formula  space group  system  theory  remark  result  experiment
tetragonal Ru2IrGa4  No. 139  -  r2SCAN  -  field gradient Vzz (Ga) 10.1 ×10²¹ V/m²; field gradient's asymmetry (Ga) 0.05  -
Hf2In5  P4/mbm  -  r2SCAN+rVV10  -  bulk modulus 86 GPa  -
tetragonal Hf2Pt9Ga  No. 123  -  r2SCAN  -  shear modulus 95.3 GPa; Young's modulus 253 GPa; Poisson ratio 0.33; density 19.2 g/cm³; hydrostatic bulk modulus 244 GPa; universal anisotropy index 0.36  -
tetragonal LaSnN  No. 129  -  HSE06  -  density of states within about 0.2 eV of the Fermi level 0.671 states/eV per atom; shear modulus (Hill average) 6.69 GPa; Young's modulus (Hill average) 18.76 GPa; elastic constant C11 60.69 GPa; elastic constant C12 54.96 GPa; elastic constant C13 13.60 GPa  -
monoclinic CoOF3  No. 12  -  r2SCAN+U+rVV10  -  elastic constant (C46) 5.0 GPa  -
triclinic V2WO7  No. 2  -  r2SCAN+U+rVV10  -  net magnetic moment 0.20 μB per atom  -
orthorhombic BaAuGa2(001)  No. 63  7.2 Å thick  r2SCAN  -  mean distance to the nearest neighbour 2.769 Å; distance between the film's outermost nuclei 5.087 Å; shortest distance between two atoms 2.541 Å  -
tetragonal LaScTaIr2  No. 119  -  r2SCAN  -  interband ε2 (0.5 eV) 76; interband ε2 (0.75 eV) 38; interband ε2 (1 eV) 28; interband ε2 (1.25 eV) 25; interband ε2 (1.5 eV) 24; interband ε2 (2 eV) 22  -
orthorhombic Ta3MoCo2  No. 42  -  r2SCAN  -  permittivity at 633 nm (ε1) 0.42; permittivity at 633 nm (ε2) 31  -
Y2PtNi  P4/mmm  -  r2SCAN+rVV10  doubtful  mean Fermi velocity 6.412 10⁵ m/s  -
orthorhombic Bi2GeO5  No. 36  +3% (001) biaxial strain, out-of-plane dimension fixed  HSE06  -  calculated band gap 3.82 eV  Bi2GeO5 (orthorhombic, Cmc21): optical gap 3.35 eV (powder, nanostructure, from absorption edge near 370 nm, nanosheet microflowers, UV-vis diffuse reflectance)
orthorhombic Mg2AuIn  No. 65  -  PET-OMat-S (machine-learned potential)  -  lowest optical phonon at the zone centre (negative if imaginary) 17.82 cm⁻¹  -
Ag3TaSSe3  R3m  -  PBEsol  -  long-wavelength refractive index (mean over directions) 2.369; birefringence (extraordinary less ordinary index) 0.029  -
Cd4BeTe5  I-4  -  HSE06 + spin-orbit coupling  -  undoped conductivity over relaxation time (a, 900 K) 0.00011 ×10¹⁸ per Ω m s; undoped conductivity over relaxation time (c, 900 K) 0.00011 ×10¹⁸ per Ω m s  -
monoclinic Ag3ReBr7  No. 8  -  r2SCAN+rVV10  -  net magnetic moment 0.00 μB per atom  -
tetragonal PrOBr  No. 129  -  r2SCAN  -  nearest neighbours (Pr–O) 2.37 Å; nearest neighbours (Pr–Br) 3.28 Å  -
tetragonal AlTaO4  No. 109  chlorine incorporated on the oxygen sublattice (Cl_O), Wyckoff position 8b at (0, 0.2, 0.25), most favourable chemical potential limit for the defect  r2SCAN with HSE06 band edges  further charges may be stable  formation energy with Fermi level in mid gap 1.04 eV  -
MoO3-II  P21/m  -1.5% biaxial strain in the (001) plane, other dimensions held  r2SCAN+rVV10  -  onset of strong absorption (10 per μm) 3.354 eV; reflectance at 589 nm 21.13 %; refractive index at 589 nm 2.701; extinction coefficient at 589 nm 0.000; refractive index at 193 nm 1.627; extinction coefficient at 193 nm 1.397  unstrained MoO3 (Pnma): refractive index 2.3
orthorhombic LiZr2N3  No. 63  neutral nitrogen monovacancy (V_N), under nitrogen-rich conditions  r2SCAN  -  formation energy 1.79 eV  -
Si  C2/m  -  PET-OMAD-S (machine-learned potential)  -  volume 20.8 Å³ per atom  Si (Fd-3m): volume 20.02 Å³/atom (diffraction)
orthorhombic AgIn2SbTe2  No. 36  tellurium monovacancy (V_Te), under the most favorable growth conditions for the defect  r2SCAN+rVV10 with HSE06 band edges  -  formation energy with Fermi level at valence band top (charge +2) 2.31 eV; formation energy with Fermi level at valence band top (charge 0) 1.94 eV; formation energy with Fermi level at valence band top (charge -2) 1.98 eV; formation energy with Fermi level at valence band top (charge -3) 3.02 eV  -
hexagonal Y3CuGa3Sn2  No. 189  -  r2SCAN  -  wavelength (dip in reflectance) 660 nm; reflectance (dip in reflectance) 53 %  -
Sc3N2  R-3m  -  rev-vdW-DF2  -  formation energy -1.69 eV per atom  -
orthorhombic TaAu  No. 67  at a pressure of 10 GPa  r2SCAN+SOC  -  calculated band gap 0.00 eV  -
triclinic MgZrZnSn  No. 2  -  r2SCAN  -  volume 19.5 Å³ per atom  -
Na4Ti5O12  P-3  -  r2SCAN  -  energy above hull 0.0 meV/atom; cohesive energy 5.93 eV/atom; density 3.73 g/cm³  -
tetragonal NbPd2Cu  No. 139  -  r2SCAN  -  unscreened plasma energy of free electrons 3.28 eV; least unscreened plasma energy over polarisations 2.75 eV; lowest plasmon 21.77 eV; sunlight absorbed by an opaque piece 45 %; daylight through a 10 nm film 17 %; width of hyperbolic range 0.00 eV  -
tetragonal ZrCuGaGe  No. 129  -  r2SCAN  -  permittivity at 633 nm (ε1) 0.22; permittivity at 633 nm (ε2) 13  -
Co2CrGaO6  R3  -  vdW-DF-C09  -  largest spin moment on one atom 2.501 μB  -
TiCu2Al  Fm-3m  Cr substituting for Cu, 1 in 16  LDA  doubtful: it includes the strain energy of another functional's geometry  substitution energy 0.69 eV  -
CaGa2S4  Fddd  (011) surface, ending in S over 3 S, from the bulk band edges  HSE06  -  surface ionization energy 7.65 eV  -
tetragonal NaHg2GaS4  No. 121  -  r2SCAN  -  lowest optical phonon at the zone centre (negative if imaginary) 16.18 cm⁻¹  -